Computed values

compound, space group, system, method, result, experiment
HfO2, Pbcn, -, r²SCAN + SOC, spin splitting ΔE_VB 0.00 meV; valence-band spin-splitting constant 0.00 eV Å; conduction-electron spin splitting 0.00 meV; conduction-band spin-splitting constant α 0.00 eV Å, -
AgGa3As2Se2, P-4m2, -, r²SCAN, 11 component of the elastic stiffness tensor in Voigt notation 116 GPa; 12 component of the elastic stiffness tensor in Voigt notation 25.7 GPa; 13 component of the elastic stiffness tensor in Voigt notation 49.3 GPa; 33 component of the elastic stiffness tensor in Voigt notation 96.2 GPa; 44 component of the elastic stiffness tensor in Voigt notation 29.5 GPa; 66 component of the elastic stiffness tensor in Voigt notation 20.0 GPa, -
Ne, "Fm-3m, cubic", -, r²SCAN+rVV10, Bader volume averaged over Ne sites 16.0 Å³, -
HfRuCoGa, "F-43m, cubic", -, HSE, longitudinal wave speed c_L in a polycrystal 5.572 km/s; polycrystalline transverse sound velocity 3.189 km/s; Debye temperature from elastic wave velocities 435.1 K, -
Cs2Au2ZrTe4, "C222, orthorhombic", -, r²SCAN+rVV10, 44 component of the elastic stiffness tensor in Voigt notation 16.3 GPa; 55 component of the elastic stiffness tensor in Voigt notation 15.2 GPa; 66 component of the elastic stiffness tensor in Voigt notation 16.4 GPa, -
C3H12BN, "P21/c, monoclinic", -, r²SCAN+rVV10, "first-order pressure coefficient of the electronic gap 187 meV/GPa; calculated volume deformation potential of the band gap a_V -1.73 eV; calculated direct band gap deformation potential ∂E_g,dir/∂ln V -1.77 eV; K 9.2 GPa", -
Dion–Jacobson layered perovskite CsBa2Nb3O10, -, -, HSE, calculated band gap 2.77 eV, "optical gap 3.25 eV (with about 10% of Ba₃Nb₅O₁₅ in the sample, at an unstated temperature, by diffuse reflectance, on a powder)"
Ti3IrPtIn3(10-10) slab, "P-6, hexagonal", "half a layer of TiIn termination above In and Ir and, on the other side, half a layer of TiIn termination above In and Pt", r²SCAN, mean E_surf 1.50 J/m^2; mean surface stress (f_xx + f_yy)/2 (tension positive) 1.7 N/m, -